- V2MoS6 (vanadium molybdenum sulfide) (P63/mmc): r2SCAN+rVV10 mean atomic volume 17.8 A^3/atom
- MgZn4O5 (magnesium zinc oxide) (I4/mmm), +0.75% biaxial strain in the (100) plane: GGA-PBEsol mean atomic volume 9.8 A^3/atom
- C14H18Br2N2Pd (P-1): r2SCAN+rVV10 mean atomic volume 9.9 A^3/atom [measured: volume = 10.39 Å³/atom (100 K, diffraction)]
- TiZr2C2 (titanium zirconium carbide) (Immm): r²SCAN mean atomic volume 14.4 A^3/atom
- BiYO2F2 (P-4m2): GGA-PBEsol mean atomic volume 13.9 A^3/atom
- CuZnAs (copper zinc arsenide) (P63mc), +2.4% biaxial strain in the (11-20) plane: HSE12s mean atomic volume 18.8 A^3/atom
- Li4ErY3Se8 (lithium erbium yttrium selenide) (R-3m): r²SCAN mean atomic volume 23.1 A^3/atom
- Sr2Mg5Si3 (strontium magnesium silicide) (P4mm): r²SCAN mean atomic volume 24.0 A^3/atom
- Zn0.375Mg0.625Al2O4 (Fd-3m), random alloy: r²SCAN mean atomic volume 9.4 A^3/atom
- Ta3NbC2As2 (P3m1): r²SCAN mean atomic volume 14.2 A^3/atom
- Ge3Si2C (P3m1), +1.6% biaxial strain in the (11-20) plane: r2SCAN+SOC mean atomic volume 18.6 A^3/atom
- CuHg2NiF8 (copper mercury nickel fluoride) (P-1): r2SCAN+U mean atomic volume 13.1 A^3/atom
- MnNi4 (Cmmm): r²SCAN mean atomic volume 11.0 A^3/atom
- MgCl2 (magnesium chloride) (P42/mnm): r²SCAN mean atomic volume 21.7 A^3/atom [measured: MgCl2 (P-3m1): volume = 22.68 Å³/atom (diffraction)]
- AuGeAs2 (C2/m), at 10 GPa: HSE mean atomic volume 18.1 A^3/atom
- Fe-Co-Ni-Pt compound FeCoNi5Pt (Immm): MACE-MPA-0 (machine-learned potential) mean atomic volume 11.8 A^3/atom
- Nd-Mg-Ag compound NdMg2Ag (Fm-3m): r²SCAN mean atomic volume 22.6 A^3/atom
- V3Re2Ge (P63/mmc): r²SCAN mean atomic volume 13.5 A^3/atom
- K3Ba2Bi5O15 (potassium barium bismuth oxide) (R-3m): r2SCAN+rVV10 mean atomic volume 15.2 A^3/atom
- NaSi2O4(OH)·H2O (Fdd2): r²SCAN mean atomic volume 10.8 A^3/atom [measured: volume = 10.89 Å³/atom (diffraction)]
- CaNaClBr2 (Cmcm): r²SCAN mean atomic volume 27.8 A^3/atom
- V-Co compound V5Co (P4/mmm): r²SCAN mean atomic volume 12.6 A^3/atom
- TiVCN (R3m): LDA mean atomic volume 8.9 A^3/atom
- TiTaNbN3 (titanium tantalum niobium nitride) (P3m1), at 3 GPa: PET-OMat-S (machine-learned potential) mean atomic volume 10.4 A^3/atom